Q: What does HSE06 give for PaOSCl (R3m)?
A: The calculated band gap of the monolayer is 2.83 eV.

Task: estimate the r2SCAN+rVV10 shifted to the HSE06 gap result for SnSe (Cmcm).
Answer: calculated absorption threshold measured from the band-gap energy 0.85 eV, direct-transition absorption onset at α = 10 × 10⁴ cm⁻¹ 2.11 eV and ideal solar cell efficiency for a 0.5 μm thick absorber with direct absorption only 12.2 %

As measured, Fe0.6Rh0.4 (alloy) has a saturation moment per atom of 2.26 μB (0 K).
Task: estimate the r2SCAN + SOC result for the Fe-Rh compound Fe3Rh2 (P4/mmm).
Answer: spin magnetization 2.05 T

Q: What does PBEsol give for the Fe-Co-Ga compound Fe5CoGa2 (Pbam)?
A: The max. atomic moment is 2.40 μB, the saturation magnetization is 1.64 T, the absolute DOS spin polarization at EF is 68 % and the magnetic energy difference ΔE = E_other − EFM (lowest-energy other order) is 106 meV per magnetic atom.

Q: What does HSE06 give for KAg2AsO4 (I-42m)?
A: The calculated bandgap energy is 1.80 eV.

Q: What does PBEsol give for Hg2Zn3S2Te3 (R3m) (+1.5% shear strain between [1-100] and [11-20])?
A: The E_strain is 0.280 meV/atom and the stress in shear is 0.264 GPa.

Q: What does r2SCAN give for the Zr-Nb-Ir compound Zr3Nb3Ir2 (Pmm2) (+2.25% shear strain between [100] and [001])?
A: The average DOS within approximately ±0.2 eV of the Fermi level is 0.811 states/eV per atom, the E_strain is 1.252 meV/atom and the stress in shear is 0.990 GPa.

Task: estimate the r2SCAN result for ScIrSi2 (scandium iridium silicide) (Pnma).
Answer: density of states at the Fermi level 0.15 per eV per atom

Q: What does r2SCAN with HSE06 band edges give for the v_In defect in orthorhombic indium vanadate (in the growth that favours it most)?
A: The ΔHf (EF = E_VBM + Eg/2) is 4.57 eV.

Q: What does r2SCAN give for HgAs2 (mercury arsenide) (Pna21)?
A: The magnetization M is 0.00 μB per atom.

Q: What does r2SCAN give for Pd7SnSb2Te2 (I4/mmm)?
A: The ΔHf is -0.41 eV/atom.

Q: What does PET-OMat-S (machine-learned potential) give for Pb3GeSe4 (P4/mmm) (remark: without LO-TO splitting)?
A: The highest-frequency Γ mode without LO–TO splitting is 154 1/cm.

Experiment gives Sr2FeWO6 (P21/c) an ordered moment of 3.86 μB (for Fe, 10 K, neutron powder diffraction).
Task: estimate the HSE06 result for Sr2FeWO6 (strontium iron tungstate) (P-1).
Answer: largest absolute integrated magnetization in any Fe atomic sphere 3.49 μB

Task: estimate the r2SCAN result for La2IrZnC (lanthanum iridium zinc carbide) (P4/mmm).
Answer: atomic volume 22.3 Å^3/atom

Measurements on C7H7ClN2 (P-1) find a volume of 10.85 Å³/atom (298 K, diffraction).
Task: estimate the r2SCAN+rVV10 result for C7H7ClN2 (P-1).
Answer: atomic volume 10.2 Å^3/atom

Q: What does r2SCAN give for SrMnRuP2 (strontium manganese ruthenium phosphide) (I-4m2)?
A: The modulus of elasticity in shear is 42.1 GPa, the Young's modulus of elasticity is 107 GPa, the ν is 0.28, the crystallographic density Dx is 5.54 g/cm^3, the K is 77.0 GPa and the universal anisotropy index A^U is 0.74.

Task: estimate the r2SCAN result for AcTaO4 (actinium tantalum oxide) (P21/c).
Answer: magnetization M 0.00 μB per atom

Task: estimate the r2SCAN result for Ca3Co8B6 (calcium cobalt boride) (Fmmm).
Answer: mean Bader charge on calcium atoms 1.33 e, mean Bader charge on cobalt atoms -0.16 e and mean Bader charge on boron atoms -0.45 e

Q: What does r2SCAN give for the neutral V_Y defect in YTa3N6 (yttrium tantalum nitride) (P21/m) (Y-rich)?
A: The formation energy before relaxation is 10.34 eV and the net moment change is 1 μB.

Task: estimate the r2SCAN result for LiAg2PuO4 (P2/m).
Answer: atomic volume 14.4 Å^3/atom

Q: What does r2SCAN+rVV10 give for Fm-3m Pt(100) on P21/c HfO2(10-1)?
A: The shortest interatomic distance across the interface is 1.97 Å and the dipole potential step across the interface is 0.86 eV.

Q: What does r2SCAN give for Cr2CN (Pmm2)?
A: The calculated bandgap energy is 0.00 eV.

Q: What does r2SCAN+rVV10 with HSE06 band edges give for N on Te's site in Al2TeSe2 (I41md)?
A: The luminescence band width at room temperature for capture of an electron by the defect with charge 0 is 0.43 eV.

Task: estimate the HSE06 result for the Pt-Cu-Ga compound PtCuGa (P63/mmc).
Answer: average DOS within approximately ±0.2 eV of the Fermi level 0.236 states/eV per atom